Table 7. First ionisation energy of some elements
Element	IE (eV)
bismuth	7.29
polonium	8.42